TM gives AuZn5 in P-62m (at 5 GPa) an average volume per atom of 14 Å³/atom.
r2SCAN gives V₄W₂Zn₃C₃ in C2/c a Bader volume averaged over V sites of 9.4 Å3, a Bader volume averaged over W sites of 15.4 Å3, a Bader volume averaged over Zn sites of 16.2 Å3 and a Bader volume averaged over C sites of 9.8 Å3.
r2SCAN+rVV10 and r2SCAN predicts that Cs₂CeCl₆ in P3̄m1 has a centre of the most intense infrared absorption band of 269 cm^-1, an absolute infrared intensity of the most intense band of 677 km/mol, a combined IR intensity of all vibrational modes of 1212 km/mol and a highest LO frequency of the IR-active modes of 304 cm^-1.
r2SCAN gives ThIr3B2 in P6/mmm a magnetization M of 0.0 μB per atom.
r2SCAN predicts that CdSiP₂ in I4̄2d has a lowest zone-center optical phonon frequency (negative if imaginary) of 69.37 cm^-1, a mean κ_lat (T = 300 K) of 12.87 W/m·K, a κL (⊥ c, 300 K) of 13.21 W/m·K, a c-axis phonon thermal conductivity κph at T = 300 K of 12.18 W/m·K and an average lattice thermal conductivity of the isotopically pure crystal at 300 K of 13.25 W/m·K. Experimentally, it has a thermal conductivity of 13.6 W/(m K) (chalcopyrite, single crystal) and a thermal conductivity of 13.6 W/(m K) (295 K).
r2SCAN predicts that Y2Co3Al9 in Cmcm has an Y 4d orbital occupancy per atom of 2.5, a DOS-weighted average of E − EF over occupied Y 4d states of -2.27 eV, a Co 3d orbital occupancy per atom of 8.1, a DOS-weighted average of E − EF over occupied Co 3d states of -1.45 eV, an Al 3p orbital occupancy per atom of 2.2 and a DOS-weighted average of E − EF over occupied Al 3p states of -3.33 eV.
r2SCAN gives Sr₂PtRuO₆ in C2/m a Pugh's ratio B/G of 2.75, a longitudinal sound velocity vL of 5.29 km s⁻¹, a transverse acoustic velocity of 2.62 km s⁻¹, a vm of 2.94 km s⁻¹, a Debye temp. of 367 K and a minimum lattice thermal conductivity κ_min of 1.0 W/m·K.
PET-OMat-S (machine-learned potential) predicts that Ir₇Ga in Fm3̄m has a ΔEf of -0.1 eV per atom.
r2SCAN gives Sr₂NiPdGa₄ in Amm2 a Ni 3d orbital occupancy per atom of 8.9, a DOS-weighted average of E − EF over occupied Ni 3d states of -1.89 eV, a Pd 4d orbital occupancy per atom of 9.3, a DOS-weighted average of E − EF over occupied Pd 4d states of -3.60 eV, a Ga 4s orbital occupancy per atom of 1.3 and a DOS-weighted average of E − EF over occupied Ga 4s states of -6.35 eV.
r2SCAN gives Rb₂GeSi₃O₉ in P6₃/m (temperature: 300 K) a κL along a of 3.5 W/m·K, a lattice thermal conductivity along [010] of 3.5 W/m·K and a c-axis phonon thermal conductivity kph of 5.4 W/m·K.
TM predicts that Sc₃As₂S in P3̄m1 has an average volume per atom of 19 Å³/atom.
r2SCAN+rVV10 gives Cmcm DyCl3(001) on R-3m Ba3Nb2O8(01-15) an ideal work of separation of 0.908 J m-2, a shortest nearest-neighbor distance across the interface of 2.17 Å and an interface dipole of 1.50 eV.